Computed values

Q: What does DFT-r2SCAN give for the 121Sb Mössbauer spectrum of Cu₅SiSb in P4/mmm?
A: The δ(Sb) relative to InSb is 1.35 mm/s, the Sb quadrupole coupling constant is 5.68 mm/s, the Sb-site Vzz is -13.0 ×10²¹ V/m² and the antimony electric field gradient (EFG) asymmetry parameter is 0.00.

Task: estimate the DFT-r2SCAN result for CaY₂Au₄Zn intermetallic in R-3m.
Answer: spectral width of the hyperbolic regime 0.00 eV and average imaginary part of the interband relative permittivity (800–2500 nm) 39

Q: What does DFT-r2SCAN give for the lanthanum neodymium aluminum oxide LaNdAl₂O₆ in R32?
A: The density is 6.68 g/cm^3 and the decomposition energy (negative if stable) is 3 meV per atom.

Task: estimate the DFT-r2SCAN result for the iron palladium antimonide FePd₁₂Sb₃ in P4/mmm.
Answer: formation energy from the elements -0.31 eV atom⁻¹

Task: estimate the r2SCAN+rVV10 result for P-6m2 GaSe(0001) on R-3m SnSb2Te4(0001).
Answer: work of separation W_sep 0.22 J/m2, shortest interatomic distance across the interface 3.74 Å and interfacial dipole energy -0.02 eV

Task: estimate the DFT-r2SCAN result for Zr₂WIn intermetallic in P4/mmm.
Answer: intraband plasma frequency 3.90 eV, r.m.s. Fermi speed 4.74 ×10⁵ m/s, interconnect figure of merit ρλ 16.0 ×10⁻¹⁶ Ω m², minimum plasma energy ħω_p 3.18 eV, ωp,max 4.21 eV and ρ0λ along the best axis 14.0 ×10⁻¹⁶ Ω m²

Q: What does GFN1-xTB (tight binding) give for ordered Sc₀.₁₂₅Ga₀.₇₅Al₀.₁₂₅N in P-42m?
A: The elastic stiffness constant C44 is 58.03 GPa, the ν (Hill average) is 0.299, the polycrystalline longitudinal elastic wave velocity vl is 5.731 km/s, the S-wave velocity of the polycrystalline material is 3.070 km/s and the Debye temperature from elastic constants is 441.0 K.

Task: estimate the r2SCAN+rVV10 result for AgSCl in Cm.
Answer: Ag-site Vzz 6.78 ×10²¹ V/m², silver electric field gradient (EFG) asymmetry parameter 0.40, S-site Vzz 12.6 ×10²¹ V/m², sulfur electric field gradient (EFG) asymmetry parameter 0.21, S quadrupolar coupling magnitude 21.2 MHz and highest NQR transition frequency for S 10.7 MHz

Q: What does ensemble Monte Carlo (on r2SCAN's valleys corrected by HSE06) give for ordered Ga₀.₅Al₀.₅N in P3m1 (bands: hse06, direction: fastest, kelvin: 300, field: 100, length: 50)?
A: The average electron velocity over the first 50 nm at 100 kV/cm is 1.92 10⁷ cm/s and the Monte Carlo electron mobility along the field is 1500 cm²/Vs.

Task: estimate the r2SCAN+rVV10 result for PtS₂ (platinum(IV) sulfide) in Pbca.
Answer: volume per atom 20.0 A^3/atom
Experimentally, PtS2 (P-3m1) has a volume of 18.26 Å³/atom (diffraction).

Task: estimate the DFT-r2SCAN result for the ZnS(001)–NiGa interface.
Answer: interfacial energy γ 0.969 J/m2

Task: estimate the DFT-r2SCAN result for the (110) facet of Ba₅Sr₄In₄ intermetallic in I4/m (terminated by Ba over In).
Answer: vertical relaxation of surface barium (negative towards the centre of the slab) 0.16 Å